TiTaNiPd (space group P4mm); DFT (r2SCAN); atomic volume 14.9 Å³ per atom
Ta$_{2}$InSe$_{2}$S$_{2}$ (space group Imm2); DFT-PBEsol; atomic volume 22.1 Å³ per atom
CsBa$_{5}$Ta$_{4}$Nb$_{2}$O$_{18}$ (space group P-6m2); DFT (r2SCAN); atomic volume 14.2 Å³ per atom
Nb2NiBi (space group P21/m); SG4; atomic volume 17.8 Å³ per atom
Rb$_{2}$Hg$_{2}$PuTe$_{4}$ (space group C2/m); r²SCAN+rVV10; atomic volume 35.8 Å³ per atom
SrGaSi (space group Pmmm); DFT-PBEsol; atomic volume 23.2 Å³ per atom
Ba$_{4}$ZnTiTa$_{2}$O$_{12}$ (space group P4/mmm); DFT (r2SCAN); atomic volume 13.4 Å³ per atom
Na3Li3Fe2F12 (space group Ia-3d); r²SCAN+U; atomic volume 11.7 Å³ per atom [experimental value: volume 11.90 Å³/atom (diffraction)]
Cu3Au-type MgPt$_{3}$; EAM (force field); atomic volume 15.6 Å³ per atom [experimental value: MgPt3 (P4/mmm): volume 14.00 Å³/atom (diffraction)]
In2PAs (space group R3m), +1% biaxial strain in the (0001) plane; PBEsol+D3; atomic volume 27.2 Å³ per atom
Y6Pd2Ga (space group Immm); DFT (r2SCAN); atomic volume 26.2 Å³ per atom
Rb$_{2}$PtBrCl$_{2}$I (space group Amm2); hybrid DFT (HSE06); atomic volume 37.3 Å³ per atom
InGa5AsSb5 (space group P3m1); DFT (r2SCAN); atomic volume 28.8 Å³ per atom
HfSn2Te6 (space group C2/m), -1.5% uniaxial strain along [001]; r²SCAN+D3(BJ); atomic volume 32.1 Å³ per atom
Li6UO6 (space group R-3); DFT (r2SCAN); atomic volume 11.4 Å³ per atom [experimental value: Li6UO6 (R-3m): volume 11.35 Å³/atom (diffraction)]
Cd2Hg3S5 (space group R3m); BEEF-vdW; atomic volume 27.4 Å³ per atom
WNb$_{2}$S$_{6}$ (space group P-6m2), at 0.5 GPa; r²SCAN+D3(BJ); atomic volume 19.1 Å³ per atom
CuInSi2As4 (space group I-4); r²SCAN+rVV10; atomic volume 22.0 Å³ per atom
ScZrRuIr (space group F-43m); MS-B86bl; atomic volume 17.0 Å³ per atom
NaSbO$_{2}$ (sodium metaantimonite) (space group C2/c); DFT (r2SCAN); atomic volume 15.5 Å³ per atom
RbKCaSnO$_{4}$ (space group P2/m), -3% biaxial strain in the (001) plane; DFT-PBEsol; atomic volume 14.5 Å³ per atom
Zr$_{6}$Zn$_{5}$Ga (space group Immm); DFT (r2SCAN); atomic volume 18.4 Å³ per atom
GdIr2 (space group Fd-3m); r²SCANh; atomic volume 17.9 Å³ per atom [experimental value: volume 17.93 Å³/atom (diffraction)]
MnS (space group Cmc21); DFT (r2SCAN); atomic volume 21.4 Å³ per atom [experimental value: MnS (F-43m): volume 21.95 Å³/atom (diffraction)]